r2SCAN meta-GGA run on rhombohedral GaAlN2 (space group R-3m) finished: atomic volume = 8.8 Å3/atom
r2SCAN meta-GGA run on monoclinic Zn2P2O7 (space group C2/c) finished: atomic volume = 11.1 Å3/atom; vs experimental value: volume 10.96 Å³/atom (diffraction)
r2SCAN meta-GGA run on Be6B2O9 (space group C2) finished: atomic volume = 6.9 Å3/atom
DFT (PBE) run on FeSi-type RuSi (space group P213) finished: atomic volume = 13.3 Å3/atom
DFT (PBE) run on Rb3AgCl2 (space group P-62m) finished: atomic volume = 40.9 Å3/atom
DFT-LDA run on trigonal Pb2CdS2Se (space group P-3m1) finished: atomic volume = 23.7 Å3/atom
r2SCAN meta-GGA run on TiMoAs2 (space group P21/m) finished: atomic volume = 16.8 Å3/atom
DFT-LDA run on orthorhombic Ca2Pd2Cd (space group Immm) finished: atomic volume = 21.1 Å3/atom
r2SCAN meta-GGA run on hexagonal TiMoSi (space group P-62m) finished: atomic volume = 15.0 Å3/atom
PET-OMat-S+D3(BJ) (machine-learned potential) run on hexagonal ZnS, ε_biax = -3% in the (11-20) plane finished: atomic volume = 18.9 Å3/atom; vs experimental value: unstrained ZnS (P63mc): volume 19.81 Å³/atom (diffraction)
r2SCAN meta-GGA run on rhombohedral BaBe3O4 (space group R3) finished: atomic volume = 10.9 Å3/atom
r²SCAN+U run on tetragonal Ba2FeCrO8 (space group I-4) finished: atomic volume = 15.6 Å3/atom